{"compound": "C₁₆H₈S₄Se₄", "space_group": "P1̄, #2", "method": "r²SCAN+rVV10", "bulk over shear modulus": 1.94, "longitudinal sound speed [km/s]": 2.95, "transverse sound speed [km/s]": 1.63, "mean sound speed [km/s]": 1.81, "Debye temperature [K]": 221, "minimum lattice thermal conductivity [W/(m K)]": 0.58}
{"compound": "InAl3Te4", "space_group": "P63mc", "method": "r²SCAN+rVV10", "bulk over shear modulus": 1.62, "longitudinal sound speed [km/s]": 3.15, "transverse sound speed [km/s]": 1.83, "mean sound speed [km/s]": 2.04, "Debye temperature [K]": 190, "minimum lattice thermal conductivity [W/(m K)]": 0.37}
{"compound": "Cs₂Cu₂US₄", "space_group": "C2/m, #12", "method": "r²SCAN+rVV10 shifted to the HSE06 gap", "refractive index at 589 nm (nearly perpendicular to the ab plane)": 2.31, "refractive index at 589 nm (at 4° from a)": 2.73, "refractive index at 589 nm (along b)": 3.22}
{"compound": "La₂PdCuZn₄", "space_group": "Amm2, #38", "method": "r²SCAN", "colour CIELAB (L*)": 82, "colour CIELAB (a*)": -4, "colour CIELAB (b*)": 4, "colour CIELAB (C*)": 5}
{"compound": "La₂Ni₆AlSi", "space_group": "C2/m, #12", "method": "r²SCAN", "nearest neighbours (Ni–Si) [Å]": 2.29, "nearest neighbours (Ni–Ni) [Å]": 2.37, "nearest neighbours (Ni–Al) [Å]": 2.39, "nearest neighbours (La–Ni) [Å]": 2.97}
{"compound": "ScAlPAs", "space_group": "R3m, #160", "method": "r²SCAN", "lowest optical phonon at the zone centre (negative if imaginary) [cm⁻¹]": 34.41, "mean electronic relative permittivity": 8.124, "long-wavelength refractive index (mean over directions)": 2.850}
{"compound": "Li₄Sr₃Sb₄", "space_group": "Immm, #71", "method": "r²SCAN + SOC", "remark": "The undoped crystal's own electrons and holes change the coefficient by 10 μV/K or more up to 10²⁰ per cm³ at 300 K, up to 10²¹ at 600 K and up to 10²¹ at 900 K, and the second set's often at heavier doping and lower temperature too. Those values, of which some even have their sign reversed, hang on the overlap, and on giving electrons and holes the same relaxation time. r2SCAN can close a real gap. HSE06 gives these bands no gap", "undoped conductivity over relaxation time (300 K) [×10¹⁸ per Ω m s]": 28, "undoped conductivity over relaxation time (600 K) [×10¹⁸ per Ω m s]": 30, "undoped conductivity over relaxation time (900 K) [×10¹⁸ per Ω m s]": 34}
{"compound": "rhombohedral BaTiO3", "space_group": "R3m", "system": "at 8 GPa", "method": "GGA-PBEsol", "bulk modulus [GPa]": 186, "experiment": "BaTiO3 (rhombohedral perovskite, R3m): bulk modulus = 124 GPa (175 K, high-pressure neutron powder diffraction)"}
{"compound": "In2GaBi2", "space_group": "Ibam", "method": "r²SCAN+rVV10", "states at Fermi level with spin-orbit coupling [per eV per atom]": 0.41}
{"compound": "V₄CAs₂", "space_group": "Pbam, #55", "method": "r²SCAN", "net moment [μB/atom]": 0.00}
{"compound": "TiAl/InGaAs₂(001) stack", "method": "r²SCAN with HSE06 band edges", "remark": "this method failed a lab check: a barrier's change between two contacts on one III–V crystal; this method failed a lab check: a barrier's change between two nitrides or other such compounds on Si or Ge", "electron barrier [eV]": -0.20, "hole barrier [eV]": 0.72}
{"compound": "CsLiCl₂", "space_group": "P4/nmm, #129", "method": "r²SCAN+rVV10", "shear modulus [GPa]": 9.0, "Young's modulus [GPa]": 23.8, "Poisson ratio": 0.32, "density [g/cm³]": 3.16, "hydrostatic bulk modulus [GPa]": 21.8, "universal anisotropy index": 5.6}